Calculations on a Cu2ZnSiTe2S2(30-1) slab in C2 with r2SCAN+rVV10 yield a surface energy γ of 0.57 J/m2.
Calculations on TiW5 in Cmmm with DFT-r2SCAN yield a formation enthalpy of -0.04 eV/atom.
Measurements on NbPtSi (Pnma) find a = 6.411, b = 3.817, c = 7.356 Å (powder XRD, on the paper's own axes). Calculations on NbPtSi in Pnma with DFT-r2SCAN yield a theoretical density of 11.52 g/cc, a mean nearest-neighbor separation of 2.486 Å, an a of 6.464 Å, a b of 3.819 Å, a c of 7.385 Å and a Nb-site bond length averaged over the 15 nearest neighbours of 2.979 Å.
Calculations on SrCa3Hf4O12 in Pm with DFT-r2SCAN (remark: signs depend on the cell's orientation) yield an ionic Pockels coefficient r11 of -0.68 pm/V, an ionic Pockels coefficient r62 of 0.44 pm/V, an ionic Pockels coefficient r42 of -0.30 pm/V, an ionic Pockels coefficient r31 of 0.20 pm/V, an ionic Pockels coefficient r53 of 0.19 pm/V and an ionic Pockels coefficient r51 of -0.19 pm/V.
With DFT-r2SCAN, we obtain for Pd8Bi2Se in Immm a D(EF) with spin-orbit interaction of 0.54 per eV per atom.
Calculations on Sc2Rh2Ga3Ge in Cm with DFT-r2SCAN yield a minimum rhodium–germanium bond distance d_min of 2.51 Å, a minimum rhodium–gallium bond distance d_min of 2.53 Å and a minimum scandium–rhodium bond distance d_min of 2.77 Å.
With DFT-PBEsol, we obtain for CuZn2GaO4 in Pmn2_1 a shear modulus μ of 33 GPa and an elastic modulus (E) of 91 GPa.
Calculations on MgZnCdSe2Te in Cmc2_1 with DFT-PBEsol yield a formation enthalpy of -0.73 eV/atom.
Calculations on RhCo6Pt in P-6m2 with optB86b-vdW (remark: doubtful: it includes the strain energy of another functional's geometry) yield a formation enthalpy of -0.03 eV/atom.
Calculations on Rh6Ga2B in Fm-3m with DFT-r2SCAN yield an elastic constant C11 of 322 GPa, an elastic constant C12 of 186 GPa and an elastic constant C44 of 104 GPa.
Calculations on ZrAsF in Pnma with r2SCAN+rVV10 yield a theoretical density of 6.35 g/cc, a formation energy ΔEcp relative to the most competing phases of 195 meV per atom and an E_coh per atom of 5.52 eV/atom.
Calculations on Pd2Ag4Au3 in C2/m with DFT-r2SCAN yield a mean atomic volume of 16.7 Å3/atom.
With DFT-r2SCAN, we obtain for Ba2YbNbO6 in Fm-3m a theoretical density of 7.13 g/cc.
Calculations on YCd3 in Fm-3m with DFT-r2SCAN (remark: metallic, and in good metals electrons carry most of the heat) yield an electronic thermal conductivity from the Wiedemann–Franz law at 300 K of 50 W/m·K, a B/G of 2.52, a P-wave velocity VP of 3.59 km s⁻¹, a transverse sound velocity of 1.83 km s⁻¹, a mean sound velocity vm of 2.05 km s⁻¹, a Debye characteristic temperature of 215 K and a minimum lattice thermal conductivity of 0.50 W/m·K.
Calculations on CaCu4Mn2O8 in I4/mmm with r2SCAN+U yield a formation enthalpy of -1.44 eV/atom.
Calculations on YNi2Si2 in I4/mmm with DFT-r2SCAN yield a CIELAB lightness L* of 69, an a* of 8, a CIELAB b* of 3 and a chroma C* of 8.
Calculations on Ag3Sn2GeTe6 in C2/m with r2SCAN+rVV10 yield a density of states at the Fermi level of 0.24 per eV per atom.
Calculations on TiMn5Rh6 in Cmmm with DFT-r2SCAN yield an average QTAIM atomic volume of Ti of 8.9 Å^3, an average QTAIM atomic volume of Mn of 10.5 Å^3 and an average QTAIM atomic volume of Rh of 17.8 Å^3.
Calculations on amorphous (ZnO)0.726(In2O3)0.274 with r2SCAN+rVV10 (remark: a learned potential made the glass) yield a mass per unit volume of 6.25 g/cc.
Calculations on NiBr3 in R-3 with r2SCAN+U+rVV10 yield a size of the Br NMR quadrupolar coupling CQ of 238 MHz and a maximum bromine nuclear quadrupole resonance (NQR) frequency of 129 MHz.
Calculations on Ba2PtCuAl4 in Amm2 with SevenNet-l3i5 (machine-learned potential) yield a bulk modulus B of 48 GPa.
With rSCAN, we obtain for Zn2ScSn in P4/mmm a mean atomic volume of 18.3 Å3/atom.
Calculations on SrAg3Bi2 in C2/m with r2SCAN+rVV10 yield an unscreened plasma frequency of 2.76 eV, a vF,rms of 5.08 ×10⁵ m/s, a λ × ρ0 of 36.2 ×10⁻¹⁶ Ω m², a lowest Drude plasma frequency of 1.80 eV, a highest plasma frequency ωp in any direction of 3.81 eV and a product of resistivity and electron mean free path along the most favourable axis of 21.3 ×10⁻¹⁶ Ω m².
With DFT-r2SCAN, we obtain for CaSn(PO4)2 in C2/m a mean atomic volume of 12.6 Å3/atom.
With DFT-r2SCAN, we obtain for Ba2TiO4 in I4/mmm an electron band mass of 0.74 m_0.
With HSE06 with r2SCAN's spin-orbit shift, we obtain for WTeSe/MoSSe bilayer a calculated energy gap of MoSSe of 1.94 eV and a calculated energy gap of WTeSe of 1.49 eV.
With DFT-r2SCAN, we obtain for CaHfGe2O7 in C2 a B of 128 GPa.
With r2SCAN+rVV10, we obtain for Ge2SeS in P2_1/m a sulfur 3p band centre (filled states only, valence band top at zero) of -3.57 eV.
With DFT (LDA), we obtain for Pt4CoAl5 in P4/mmm (shear strain of +1.5% between the [001] and [100] directions) a density of states N(E) averaged over approximately EF ± 0.2 eV of 0.430 states/eV per atom.
Calculations on Cu2HgSiTe3Se in Cm with r2SCAN+rVV10 yield an average Cu vibrational frequency ωav of 124 1/cm, an average Hg vibrational frequency ωav of 60 1/cm, an average Si vibrational frequency ωav of 318 1/cm, an average Te vibrational frequency ωav of 119 1/cm and an average Se vibrational frequency ωav of 151 1/cm.
Calculations on NiMoO3 in R3c with r2SCAN+U yield a maximum local magnetic moment of 1.64 μ_B, a net magnetization of 0.00 T and a magnetic energy difference ΔE = E_other − EFM (lowest-energy other order) of -63 meV per magnetic atom.
Calculations on a film of Fe (110) on WS2 (0001) with r2SCAN+rVV10 yield a shortest interatomic distance across the interface of 2.24 Å and an interface dipole potential step ΔV of 0.46 eV.